Simulation summary

Crystal  Symmetry  System  Functional  Remark  Result  experimental value
CuNiF4  Cmmm  -  r2SCAN+U  -  magnetic moment on the copper atom -0.78 μ_B; magnetic moment on the nickel atom 1.73 μ_B  -
NbSn2PtS8  P2/m, #10  sheet, 2-layer  rVV10  -  cleaving energy 0.4 J m⁻²  -
V4Fe8Ga3Si  Pm-3m, #221  -  DFT (r2SCAN)  -  total magnetic moment per atom 0.0 μB/atom  -
SiO2 (silica)  I-42d, #122  silicon-site phosphorus (PSi)  r2SCAN with HSE06 band edges  further charges may be stable  ZPL for capture of a valence-band hole (initial charge state -1) 6.22 eV; E_rel (h⁺ capture at q = -1) 1.94 eV; average phonon energy for hole capture in charge state -1 80 meV; lower-bound Huang-Rhys factor for capture of a hole by the defect with charge -1 24.1; classical activation energy for non-radiative capture of a hole by the defect with charge -1 2.36 eV; luminescence band maximum for radiative capture of a hole by the defect with charge -1 4.28 eV  -
Pb2SnSe3(1 0 0)  Cmmm, #65  9.1-Å-thick slab  DFT (r2SCAN)  doubtful  surface energy σ 0.2 J m⁻²  -
Fe2Ir4Cu3  C2/m, #12  -  DFT-PBEsol  -  average volume per atom 13 Å^3/atom  -
CaZrO3 (calcium zirconate)  P4mm, #99  -  DFT (r2SCAN)  -  average volume per atom 14 Å^3/atom  CaZrO3 (Pm-3m): volume = 12.99 Å³/atom (diffraction)
ScB12 on a CdTe (001) substrate  -  -  r2SCAN with HSE06 band edges  this method failed its lab check  barrier height ΦBn 0.09 eV; barrier height ΦBp 1.16 eV  -
Sr4Ca5(1 1 0)  I4/mmm, #139  Sr2Ca termination above 3 Ca  DFT (r2SCAN)  -  work function φ 2.6 eV  -
Cs2Ag2TiS4  P42/mcm, #132  -  r2SCAN+rVV10  -  Bader partial charge averaged over Cs sites 0.81 e; Bader partial charge averaged over Ag sites 0.33 e; Bader partial charge averaged over Ti sites 1.74 e; Bader partial charge averaged over S sites -1.01 e  -
MgTa3S6  P6322, #182  -  DFT (r2SCAN)  -  Ta 5d partial density of states at the Fermi level per eV per Ta atom 0.77; S 3p partial density of states at the Fermi level per eV per S atom 0.087  -
Cu2CdSiSeS3  Cm  P on Si's site, in the growth that favours it most  r2SCAN with HSE06 band edges  -  defect formation energy E^f for a mid-gap Fermi level 2.15 eV  -
Zr2Nb2Pd  I4/mmm  -  DFT (r2SCAN)  -  plasma energy 4.74 eV; Fermi velocity vF (rms) 4.35 ×10⁵ m/s; product of resistivity and mean free path 10.1 ×10⁻¹⁶ Ω m²; lowest free-carrier plasma energy 3.79 eV; Drude plasma energy (maximum over directions) 5.15 eV; electrical resistivity times electron mean free path (ρ·λ) for transport along the best axis 8.55 ×10⁻¹⁶ Ω m²  -
Y2NiGe6  Amm2, #38  -  DFT (r2SCAN)  metallic, and in good metals electrons carry most of the heat  B/G ratio 1.44; longitudinal elastic wave velocity (vl) 5.18 km s⁻¹; vt 3.11 km s⁻¹; average acoustic velocity 3.44 km s⁻¹; Debye temperature 383 K; minimum lattice thermal conductivity 0.89 W/m·K  -
cassiterite (tin dioxide)  -  under biaxial strain of -1.2% in the (100) plane  hybrid DFT (HSE06)  -  calculated Eg^dir 3.079 eV; elastic strain energy 3.307 meV per atom; average in-plane stress (tensile positive) -3.674 GPa  unstrained SnO2 (P42/mnm): band gap = 3.6 eV (bulk)
GdIn  Pmmm, #47  -  DFT (r2SCAN)  -  number of 5p electrons per indium atom in filled states 2.1; EF-referenced center of mass of the occupied In 5p partial DOS -1.93 eV  -
C6H4Ag2AsNO6  P21, #4  -  r2SCAN+rVV10  -  number of 1s electrons per hydrogen atom in filled states 0.6; occupied H 1s band center relative to the valence band maximum -7.21 eV  -
SrCoGe2O6  C2/c  -  r2SCAN+U  -  average volume per atom 13 Å^3/atom  -
Th3Mo2Os5  R-3m  -  DFT (r2SCAN)  -  ΔEf -0.2 eV/atom  -
MnRhNiZn  Pmmm  -  DFT-PBEsol  doubtful  average band velocity magnitude at EF 3.378 10⁵ m/s  -
Tl5Se2I  I4/mcm, #140  -  r2SCAN+rVV10  -  vibrational Helmholtz free energy at 50 K 7 meV per atom; vibrational Helmholtz free energy at 100 K -6 meV per atom; vibrational Helmholtz free energy at 200 K -50 meV per atom; vibrational Helmholtz free energy at 298 K -106 meV per atom; vibrational Helmholtz free energy at 600 K -322 meV per atom; vibrational Helmholtz free energy at 1000 K -669 meV per atom  -
ZnFeOF3  P21/m, #11  -  r2SCAN+U  -  average volume per atom 12 Å^3/atom  -
SrTiPt2Al  I-4m2, #119  -  DFT (r2SCAN)  -  ΔEf -1.0 eV/atom  -
NaCeP4O12  P21/c, #14  -  r2SCAN+U  -  ΔE_hull 0.0 meV per atom; density ρ 3.32 g cm⁻³  -